Simulation summary

Calculations on monoclinic La2CaSe4 [P2/m, monoclinic] (temperature: 300 K) with r2SCAN+rVV10 yield a cubic force at classical thermal amplitudes (% of harmonic) of 19, a percentage share of four-phonon interactions in the scattering of heat-conducting phonons of 7 and a percentage contribution of tunneling to thermal conductivity of 3.

Calculations on orthorhombic Ga2Nb [Pnma, orthorhombic] with r²SCAN (remark: metallic, and in good metals electrons carry most of the heat) yield a B/G ratio of 1.61, a speed of sound (longitudinal) of 5.71 km s⁻¹, a transverse acoustic velocity of 3.33 km s⁻¹, an average acoustic velocity of 3.69 km s⁻¹, a Debye characteristic temperature of 436 K and a minimum lattice contribution to the thermal conductivity of 1.1 W m⁻¹ K⁻¹.

Calculations on the (100) surface of Mn2Fe5GaN8 [I-4m2] with r²SCAN yield an E_surf of 1.54 J/m².

Calculations on monoclinic PuLiK2Br6 [P21/c, monoclinic] with r2SCAN+rVV10 yield a cell volume per atom of 31.1 Å^3/atom.

Calculations on trigonal SiBCP [P3m1, trigonal] with r²SCAN yield a cell volume per atom of 11.0 Å^3/atom.

With r2SCAN with HSE06 band edges, we obtain for a Hf self-interstitial (Hf_i) in cubic Hf3N4 [I-43d, cubic] (remark: further charges may be stable) a number of unpaired electrons in the +4 charge state of 0.00, a number of unpaired electrons in the +2 charge state of 0.00, a number of unpaired electrons in the +1 charge state of 1 and a number of unpaired electrons in the -1 charge state of 1.

With r²SCAN, we obtain for hexagonal GdSi2 an intraband plasma frequency of 4.80 eV, a vF,rms of 7.24 ×10⁵ m/s, a ρ0λ product of 16.5 ×10⁻¹⁶ Ω m², a plasma frequency along the direction where it is lowest of 3.40 eV, a max. plasma freq. of 5.36 eV and a product of resistivity and electron mean free path along the most favourable axis of 13.5 ×10⁻¹⁶ Ω m².

Calculations on tetragonal Sn4AuIr3Sr2 [P-4m2, tetragonal] with r²SCAN yield a bare intraband plasma frequency ħω_p of 3.91 eV, a smallest eigenvalue of the unscreened plasma frequency tensor of 2.53 eV, a Q_LSP (−ε′/ε″) at 633 nm of 0.36, a solar absorptance of an opaque sample of 37 %, a daylight transmission at 10 nm thickness of 35 % and an avg. Im ε_inter for λ from 800 to 2500 nm of 41.

With r²SCAN, we obtain for rhombohedral B6TeO12 [R-3, rhombohedral] a bulk modulus K of 58 GPa.

Calculations on CsErTa6Br18 [P-31c] with r2SCAN+rVV10 yield a conduction-band effective mass parallel to the ab plane of 7.7 m0 and an effective mass of electrons along the crystallographic c axis of 3.1 m0.

Calculations on half-Heusler SnCuMg with r²SCAN yield a cell volume per atom of 19.6 Å^3/atom. In experiments on it, the volume is 20.09 Å³/atom (diffraction).

Calculations on a Na-for-Zn substitution (Na_Zn) in orthorhombic Zn3HgSe4 [Pmn21, orthorhombic] with the study of a defect (r2SCAN+rVV10, against HSE06's band edges) yield a defect formation energy at mid-gap under the most favorable growth conditions of 0.72 eV and a ΔHf of the defect at EF = E_VBM + Eg/2 on its energetically preferred site, in its most favorable growth limit of 0.61 eV.

With the study of a defect in HSE06 (with r2SCAN's lattice and size correction), we obtain for a Sb-for-Hf substitution (Sb_Hf) in triclinic ZrHf3O8 [P-1, triclinic] an EC − ED (HSE06) of 2.39 eV, a HSE06 acceptor ionisation energy of the defect, measured from the top of the valence band of 3.15 eV and a HSE06 energy separation between the deepest defect level and the nearest band edge of 2.39 eV.

Calculations on orthorhombic Pu2RbCl7 [Cmmm, orthorhombic] with r2SCAN+U yield a convex hull distance ΔE_hull of 36 meV atom⁻¹ and a theoretical density of 4.12 g cm⁻³.

Calculations on monoclinic Mn4Sc4SiGe3 [Pm, monoclinic] with HSE06 (remark: not the ground state) yield a DOS within ~0.4 eV of EF of 0.362 states/eV per atom, a spin polarization near the Fermi level of -63.35 %, a maximum local spin moment of 4.195 μ_B and an enthalpy of mixing ΔH_mix from the Pnma end members ScMnSi and ScMnGe of -0.945 meV atom⁻¹.

With r2SCAN+rVV10, we obtain for P63/mmc RhTe(10-10) on P3121 Se(10-10) a shortest interatomic distance across the interface of 3.28 angstrom and an interface dipole Δ of 0.09 eV.

Calculations on monoclinic NiZnMg2O4 [P2/m, monoclinic] with r2SCAN+U yield a single-crystal elastic constant C44 of 104 GPa, a single-crystal elastic constant C55 of 99.6 GPa, a single-crystal elastic constant C66 of 109 GPa, a single-crystal elastic constant C15 of 14.5 GPa, a single-crystal elastic constant C25 of -13.6 GPa and a single-crystal elastic constant C35 of -3.0 GPa.

Calculations on tetragonal MnKCsF2Cl4 [I-4m2, tetragonal] with PBEsol+U yield a highest phonon frequency at q = 0 for the cell used in the calculation of 616.4 cm⁻¹ and a maximum local spin moment of 3.153 μ_B.

Calculations on ZrZn [Pm-3m] with r²SCAN yield a B/G ratio of 2.17, a speed of sound (longitudinal) of 5.12 km s⁻¹, a transverse acoustic velocity of 2.74 km s⁻¹, an average acoustic velocity of 3.06 km s⁻¹, a Debye characteristic temperature of 345 K and a minimum lattice contribution to the thermal conductivity of 0.85 W m⁻¹ K⁻¹.

With r²SCAN, we obtain for hexagonal Mn6TbGe6 [P6/mmm, hexagonal] an electric field gradient Vzz at Mn of -4.14 ×10²¹ V/m², an electric field gradient asymmetry η at the manganese nucleus of 0.73, a Mn quadrupolar coupling constant CQ (absolute value) of 33.1 MHz and a highest Mn NQR frequency of 9.15 MHz.

With r2SCAN+rVV10, we obtain for Cs2RbAg3Sb2 [R-3m] a Cs 5p electron count per atom (filled states) of 6.0, a band center ε_5p − E_VBM of occupied Cs states of -8.99 eV, a Rb 4p electron count per atom (filled states) of 6.0, a band center ε_4p − E_VBM of occupied Rb states of -12.22 eV, an Ag 4d electron count per atom (filled states) of 9.9 and a band center ε_4d − E_VBM of occupied Ag states of -3.81 eV.

Calculations on triclinic C6H8Cl6Cu2N4 [P-1, triclinic] ((001) in-plane biaxial strain of -0.8%) with SOGGA11 (remark: not the ground state) yield a maximum local spin moment of 0.536 μ_B.

With r²SCAN, we obtain for SrCu2Ga5 [Immm] a Fermi-level DOS projected onto Sr 4d orbitals (per eV per Sr atom) of 0.26, a Fermi-level DOS projected onto Cu 3d orbitals (per eV per Cu atom) of 0.097, a Fermi-level DOS projected onto Ga 4s orbitals (per eV per Ga atom) of 0.077 and a Fermi-level DOS projected onto Ga 4p orbitals (per eV per Ga atom) of 0.24.

With r²SCAN, we obtain for tetragonal Au2Cu5Mn [I4/mmm, tetragonal] a N(EF) with SOC of 0.31 per eV per atom.

With r²SCAN, we obtain for triclinic CrNpO6H2 [P-1, triclinic] a saturation magnetic polarisation Js of 0.33 T.

With r²SCAN, we obtain for tetragonal SnAlV4 [P4/mmm, tetragonal] an absorptive part of the interband relative permittivity at 3 eV of 25 and an absorptive part of the interband relative permittivity at 5 eV of 9.2.

Calculations on orthorhombic Al2IrY [Cmcm, orthorhombic] with r²SCAN yield an absorptive part of the interband relative permittivity at 3 eV of 15 and an absorptive part of the interband relative permittivity at 5 eV of 7.8.

Calculations on Ba3SnO(110) [Pm-3m] covered by YPt2(110) [Fd-3m] with r2SCAN+rVV10 yield a work of separation of 1.69 J/m², a shortest interatomic distance across the interface of 2.62 angstrom and a work function of YPt2 minus that of Ba3SnO of 2.36 eV.

Calculations on AlB2-type CrB2 ((0001) in-plane biaxial strain of +1%) with AM05 yield a net magnetic moment μ of 0.08 Bohr magnetons per atom.

Calculations on C17H14N2O4 [P-1] with r2SCAN+rVV10 yield a convex hull distance ΔE_hull of 243 meV atom⁻¹, a cohesive energy per atom of 5.18 eV per atom and a theoretical density of 1.55 g cm⁻³.

Calculations on tetragonal ZrBaLi2F8 [I-4, tetragonal] with r2SCAN with spin–orbit coupling yield a valence-band spin splitting of 0.00 meV and a CB spin splitting of 3 meV.

Calculations on Ti3NiGa2 [P4/mmm] with r²SCAN yield a Ga quadrupolar coupling constant CQ (absolute value) of 34.8 MHz and a highest Ga NQR frequency of 17.4 MHz.